DFT (r2SCAN) gives HfZnN2 in No. 186 a ΔE_f of -1.17 eV atom⁻¹. DFT (PBEsol) gives SnAuSb in No. 156 (at p = 6 GPa) a lowest zone-center optical phonon frequency (negative if imaginary) of 113.1 cm-1. GFN1-xTB (tight binding) gives GeSi2 in No. 74 (biaxially strained by -1% in the (001) plane) an average volume per atom of 22.5 Å³/atom. PBE0-1/3 predicts that GaAlMgO4 in No. 36 has an average volume per atom of 8.8 Å³/atom. DFT (r2SCAN) predicts that Ag5Pd6Mg in No. 65 has a ⟨V_Bader⟩(Mg) of 5.5 Å³, a ⟨V_Bader⟩(Pd) of 17.6 Å³ and a ⟨V_Bader⟩(Ag) of 16.0 Å³. r2SCAN+rVV10 gives In2AsP in No. 122 (calculated at 600 K) a cubic force at classical thermal amplitudes (% of harmonic) of 25, a four-phonon scattering as a percentage of all scattering of heat-carrying phonons of 44 and a Wigner coherence term as a percentage of total κ_L of 2. r2SCAN with HSE06 band edges gives the Al_Si defect in YSi3N5 in No. 19 (site 4a: 0.04 0.96 0.04) (remark: further charges may be stable) a (0/-) CTL above the VBM of 0.98 eV and a (0/-) CTL below the CBM of 4.16 eV. DFT (r2SCAN) predicts that Cu2Ga2TeSe3 in C2 has a V_zz(Cu) of 0.93 ×10²¹ V/m², an EFG asymmetry parameter η at the Cu site of 0.15, an unsigned quadrupole coupling constant (QCC) of Cu of 4.95 MHz, a highest nuclear quadrupole resonance frequency of copper of 2.48 MHz, a V_zz(Ga) of 0.61 ×10²¹ V/m² and an EFG asymmetry parameter η at the Ga site of 0.86. r2SCAN+rVV10 gives the (0001) surface of PtS2 (platinum disulphide) in No. 164 a VBM depth below vacuum of 5.99 eV. DFT (r2SCAN) gives Rh4InLiO8 in No. 216 a 5s orbital population per In atom (occupied states) of 0.6, a mean energy of the filled indium 5s states measured from the valence band edge of -6.02 eV, a 5p orbital population per In atom (occupied states) of 0.7, a mean energy of the filled indium 5p states measured from the valence band edge of -5.49 eV, a 4d orbital population per Rh atom (occupied states) of 7.3 and a mean energy of the filled rhodium 4d states measured from the valence band edge of -2.24 eV. DFT (r2SCAN) gives VNi6Zn in P4/mmm a ⟨V_Bader⟩(V) of 8.9 Å³, a ⟨V_Bader⟩(Ni) of 11.3 Å³ and a ⟨V_Bader⟩(Zn) of 10.5 Å³. DFT (r2SCAN) predicts that InRh5Mg2Si2 in No. 127 has a L* of 79, a CIELAB a* of 0.00, a b* of 5 and a CIELAB chroma of 5. r2SCAN with spin–orbit coupling predicts that RuMg2RaH8 in No. 131 has a r²SCAN bandgap including SOC of 2.26 eV. DFT (r2SCAN) predicts that GaIr2LaGe in No. 129 has an elastic constant C11 of 204 GPa, an elastic constant C12 of 140 GPa, an elastic constant C13 of 123 GPa, an elastic constant C33 of 214 GPa, an elastic constant C44 of 57.0 GPa and an elastic constant C66 of 49.5 GPa. DFT (r2SCAN) predicts that Mo3Nb4Ta in No. 123 has an average volume per atom of 17.0 Å³/atom. HSE12s predicts that ZrSc2N3 in No. 71 has a lowest zone-center optical phonon frequency (negative if imaginary) of 221.7 cm-1. hybrid DFT (HSE06) predicts that AmFe2CaO6 in No. 4 has a largest unsigned sphere-projected magnetic moment among americium sites of 4.66 μ_B and a largest unsigned sphere-projected magnetic moment among iron sites of 3.95 μ_B. DFT (r2SCAN) predicts that Sc4Ir3In in P4/mmm has a maximum ρλ over the transport axes of 17.9 ×10⁻¹⁶ Ω m² and a degree of transport spin polarisation of 16 %. r2SCAN with HSE06 band edges gives the Va_O defect in BaZn3V2O10H2 in No. 166 (18h site at (0.16, 0.84, 0.56)) (remark: further charges may be stable; By its imaginary polar vibration the perfect crystal would distort at 0 K, and these numbers are for the undistorted form) a ZPL for capture of a valence-band hole (initial charge state +1) of 3.07 eV, a Franck–Condon shift for hole capture at charge +1 of 0.88 eV, a mean energy of the phonons coupled to hole capture by a centre of charge +1 of 78 meV, a lower bound on the HR factor for hole capture at charge +1 of 11.3, a classical energy barrier for hole capture by multiphonon emission at charge +1 of 1.37 eV and a luminescence band maximum for radiative capture of a hole by the defect with charge +1 of 2.19 eV. DFT (r2SCAN) predicts that YbPuP2O8 in No. 5 has a magnitude of m_s(Yb) with SOC of 0.56 μ_B, a magnitude of m_s(Pu) with SOC of 4.10 μ_B and a total spin magnetic moment with spin-orbit coupling of 3.97 μB per formula unit. r2SCAN+U gives MnRa3O5 in No. 140 an average Bader charge of Ra of 1.59 e, an average Bader charge of Mn of 1.79 e and an average Bader charge of O of -1.31 e. r2SCAN+U gives MoK2Cl4F2 in No. 2 a m* of holes at 18° from the normal to (100) of 11 m_e. Boltzmann equation in PET-OMat, on a structure that the potential relaxed and DFT didn't gives Sn7CeO16 in No. 69 (temperature: 300) a MLIP-BTE ⟨κ_lat⟩ at 300 K of 13.66 W/(m·K), a κ_ph at 300 K along the most thermally conductive direction, from the BTE using a machine learning potential (MLP) of 18.84 W/(m·K), a phonon thermal conductivity κ_ph in the direction where it is lowest, from the Boltzmann equation with an ML potential at 300 K of 10.45 W/(m·K), a κ_L anisotropy (max/min) at 300 K from the phonon BTE with an ML potential of 1.80, an orientation-averaged phonon thermal conductivity at 300 K excluding phonon-isotope scattering (BTE with MLIP force constants) of 14.01 W/(m·K) and a mean ratio of phonon linewidth to phonon frequency at 300 K from the Boltzmann equation with MLIP force constants of 1.24 %. BEEF-vdW gives V4CN in P-3m1 a lowest zone-center optical phonon frequency (negative if imaginary) of 102.7 cm-1. r2SCAN+rVV10 predicts that the (101) surface of Sc4SbTe3 in I4/mmm (ending in half a plane of ScTe over ScTe and ScSb) has a surface energy σ of 0.79 J m-2. DFT (r2SCAN) predicts that AlZnCo2 in No. 225 has a partial DOS of Co 3d states at E_F per eV and Co atom of 0.46, a partial DOS of Zn 3d states at E_F per eV and Zn atom of 0.020 and a partial DOS of Al 3p states at E_F per eV and Al atom of 0.15. PET-OMat-S (machine-learned potential) gives AlAgTi in No. 194 a lowest zone-center optical phonon frequency (negative if imaginary) of 76.00 cm-1. r2SCAN+rVV10 predicts that CeLaK2S4 in No. 10 has a formation energy relative to the convex hull of 0.0 meV/atom, an E_coh per atom of 5.01 eV atom⁻¹ and a crystallographic density D_x of 3.56 g/cm^3. DFT (r2SCAN) predicts that B2 RhSc has an average volume per atom of 16.6 Å³/atom. As measured, it has a volume of 16.45 Å³/atom (diffraction). r2SCAN+rVV10 gives amorphous Sn-Ge-Ga-O (cation ratio Sn:Ge:Ga = 79:16:5) (remark: a learned potential made the glass) a 300 K min. thermal conductivity (Cahill-Pohl) of 0.95 W/(m·K), a high-temperature amorphous limit of thermal conductivity (Cahill–Pohl) of 1.1 W/(m·K), a longitudinal sound velocity v_l of 5.15 km/s and a shear-wave velocity V_S of 2.63 km/s. r2SCAN+rVV10 predicts that ReHg3F6 in No. 12 has an average Bader charge of Hg of 0.32 e, an average Bader charge of Re of 2.92 e and an average Bader charge of F of -0.64 e. HSE06 with spin–orbit coupling predicts that InS (indium(II) sulfide) in No. 166 has an undoped electrical conductivity over relaxation time at 900 K of 0.00021 ×10¹⁸ per Ω m s.